Computed values

At the BEEF-vdW level, Ag7PbP3S12 (P2_1/c, monoclinic) (remark: it relaxed far from the starting structure) shows a volume of 23.5 Å³/atom. When it is measured, the volume is 21.37 Å³/atom (293 K, diffraction).
According to r2SCAN meta-GGA, LaIr2Al5 (Immm) has a states at the Fermi level of 0.42 per eV per atom.
According to r2SCAN with HSE06 band edges, InMo on amorphous SiO2 (remark: a learned potential made the glass; doubtful) has a hole barrier of 4.994 eV.
According to r2SCAN meta-GGA, V4FeIr5 (P4/mmm, tetragonal) has a mean Bader charge (V) of 1.22 e, a mean Bader charge (Fe) of 0.75 e and a mean Bader charge (Ir) of -1.12 e.
According to r2SCAN meta-GGA, InZrTaO6 (P-31c, trigonal) has a bulk over shear modulus of 2.16, a longitudinal sound speed of 6.30 km/s, a transverse sound speed of 3.37 km/s, a mean sound speed of 3.77 km/s, a Debye temperature of 484 K and a minimum lattice thermal conductivity of 1.4 W/(m K).
At the PET-MAD-S 1.6 (machine-learned potential) level, NaBCl4 (Cmcm, orthorhombic) shows a volume of 23.9 Å³/atom.
According to r2SCAN meta-GGA, Y2Pt3Cu (P63/mmc) has a permittivity at 633 nm (ε1) of 5.7 and a permittivity at 633 nm (ε2) of 25.
At the r2SCAN meta-GGA level, Ti2Ni (Fd-3m) (remark: the magnetic order is undecided) shows a largest atomic moment of 0.10 μB, a magnetisation of 0.07 T, a size of the spin polarisation at Fermi level of 15 % and a lead of parallel spins over the best other order of 1 meV per magnetic atom.
According to DFT (PBEsol), Hf2Ta2CN (Cmmm) has a lowest optical phonon at the zone centre (negative if imaginary) of -32.42 cm⁻¹.
At the r2SCAN shifted to the HSE06 gap level, KBaGaF6 (P312, trigonal) shows an onset of direct absorption at 1 per μm of 8.56 eV, a theoretical onset above band gap of 0.39 eV, an onset of direct absorption at 10 per μm of 9.16 eV, a direct absorption at 589 nm of 0.00 per μm and an efficiency of an ideal solar cell 0.5 μm thick by direct absorption of 0.0 %.
According to r2SCAN meta-GGA, PdCu5Au2 (I4/mmm, tetragonal) has a permittivity at 633 nm (ε1) of -12 and a permittivity at 633 nm (ε2) of 14.
At the PET-OMat-S (machine-learned potential) level, ordered CuBS1.5Se0.5 (C2, monoclinic) (-1% biaxial strain in the (001) plane) shows a volume of 14.7 Å³/atom.